First-principles data

r2SCAN+U gives Bi2FeCrO6 (space group R3) a magnetic moment on the iron atom of 3.93 Bohr magnetons and a magnetic moment on the chromium atom of -2.34 Bohr magnetons.
DFT-HSE06 predicts that a neutral Mg vacancy in RbKMg2Bi2 (space group P4mm) (24-atom cell, from the pure elements) (remark: doubtful: it includes the strain energy of another functional's geometry) has a formation enthalpy of 2.51 eV.
DFT-HSE06 predicts that a substitutional F impurity at the Se site in AgAl3As2Se2 (space group P-4m2, No. 115) has a (−/+) thermodynamic transition level above the valence band edge of 1.04 eV and a (−/+) thermodynamic transition level below the conduction band edge of 1.02 eV.
DFT-r2SCAN predicts that YCuAg2 (space group Cmcm, No. 63) has a spectral extent of optical hyperbolicity of 0.00 eV and a mean imaginary part of the interband dielectric function from 800 to 2500 nm of 32.
r2SCAN+U predicts that CaMoF5 (space group P2_1/c, No. 14) has an E_above_hull of 37 meV/atom and a mass per unit volume of 3.56 g/cc.
DFT-HSE06 gives KAg2UCl8 (space group P-1) a computed minimum direct band gap of 1.60 eV.
DFT-HSE06 predicts that Na on La's site in amorphous La2O3 (mean over sites) (remark: this method failed its lab check; a learned potential made the glass) has a (−/0) thermodynamic transition level above the valence band edge of 1.89 eV, a (−/0) thermodynamic transition level below the conduction band edge of 2.83 eV, a (2−/−) thermodynamic transition level above the valence band edge of 0.98 eV, a (2−/−) thermodynamic transition level below the conduction band edge of 3.74 eV, a (2−/0) thermodynamic transition level above the valence band edge of 1.44 eV and a (2−/0) thermodynamic transition level below the conduction band edge of 3.29 eV.
r2SCAN+rVV10 predicts that Na2YSbTe4 (space group P2/m, No. 10) has a per-atom electron population of the occupied Y(4d) states of 1.8, a per-atom electron population of the occupied Sb(5s) states of 2.0, a centroid of the occupied Sb 5s PDOS (E_VBM = 0) of -8.46 eV, a per-atom electron population of the occupied Sb(5p) states of 2.6, a per-atom electron population of the occupied Te(5s) states of 1.8 and a centroid of the occupied Te 5s PDOS (E_VBM = 0) of -10.55 eV.
DFT-HSE06 gives Cs3Bi7Se12 (space group Cm, No. 8) a computed minimum direct band gap of 1.14 eV, a computed band gap including spin-orbit coupling of 0.53 eV and a computed min. direct gap (incl. SOC) of 0.53 eV.
DFT-r2SCAN gives Ba2TiOF6 (space group Cc, No. 9) a per-atom electron population of the occupied Ba(5p) states of 5.9, a centroid of the occupied Ba 5p PDOS (E_VBM = 0) of -9.02 eV, a per-atom electron population of the occupied Ti(3d) states of 1.9, a centroid of the occupied Ti 3d PDOS (E_VBM = 0) of -2.87 eV, a per-atom electron population of the occupied O(2p) states of 4.9 and a centroid of the occupied O 2p PDOS (E_VBM = 0) of -0.92 eV.
PBEsol+D3(BJ) predicts that the (100) face of Mg2AgAlS4 (space group I-42m, No. 121) (slab thickness = 8.5 Å) has a surface ionization energy of 6.03 eV.
DFT-r2SCAN gives rocksalt scandium phosphide (space group Fm-3m, No. 225) an E_form of -1.69 eV/atom. Experiment gives ScP (Fm-3m) a formation enthalpy of -343 kJ/mol, or -1.78 eV/atom (298 K, Knudsen effusion at 1767-2209 K).